Compound & Space group & Case & lab value & Functional & Remark & Mean atomic volume [Å3/atom] \\
\hline
BaWSe4 & Pnma & - & - & r2SCAN+rVV10 & - & 31.2 \\
I3 Pt1 Sr3 & P2_1/m & - & - & r2SCAN+rVV10 & - & 38.3 \\
indium thioiodide & Pmmn & - & - & r2SCAN+rVV10 & - & 30.8 \\
ordered Ge0.8Si0.2C & Cm & - & - & MACE-MPA-0 (machine-learned potential) & - & 12.1 \\
MoNiSi & Pnma & - & - & r2SCAN & - & 12.6 \\
SrMgAgAu & R3m & - & - & r2SCAN & - & 25.4 \\
Li4OBr2 & I4/mmm & - & - & r2SCAN-L & doubtful: the cell isn't fully relaxed & 14.8 \\
In1 Se2 Tl3 & C2/m & - & - & r2SCAN+rVV10 & - & 30.8 \\
CdZn4Te5 & R3m & - & - & PBEsol & - & 29.1 \\
Br5 Cl1 Cs2 Zr1 & I4mm & - & - & HSE06 & - & 37.8 \\
α-Al2S3 & P61 & no spin & - & HSE06 & - & 22.1 \\
Ag1 Ba1 Ge1 & Pmma & - & - & r2SCAN & - & 29.0 \\
Co3 Mg2 P1 & P6_3/mmc & - & - & r2SCAN & - & 12.9 \\
Cu & R-3m & - & Cu (Fm-3m): volume = 11.81 Å³/atom (diffraction) & LDA & - & 10.9 \\
Cs2 Cu2 Pa1 Se4 & C2/m & - & - & r2SCAN+rVV10 & - & 27.8 \\
Ti6CoAg & I4/mmm & - & - & r2SCAN+rVV10 & - & 15.8 \\
Hf1 Mo5 & P4/mmm & - & - & HSE06 & - & 16.3 \\
zinc-blende aluminium arsenide & - & (111)-plane biaxial strain: +2% & unstrained AlAs (F-43m): volume = 22.67 Å³/atom (diffraction) & MACE-MPA-0+D3(BJ) (machine-learned potential) & - & 23.3 \\
Ag3 Ti2 & Cmcm & - & - & r2SCAN & - & 17.0 \\
Lu2ZrO5 & P-1 & - & - & r2SCAN & - & 13.1 \\
Ag2 Be1 Se4 Ti1 & I-42m & - & - & r2SCAN+D3(BJ) & - & 23.0 \\
Na2In3BrCl4 & C2/m & - & - & PBEsol & - & 27.6 \\
hexagonal GaTe & P63/mmc & - & GaTe (C2/m): volume = 29.94 Å³/atom (diffraction) & r2SCAN+D3(BJ)-ATM & - & 30.6 \\
Ca1 F4 Ni1 & C2/c & - & - & r2SCAN+U & - & 12.2 \\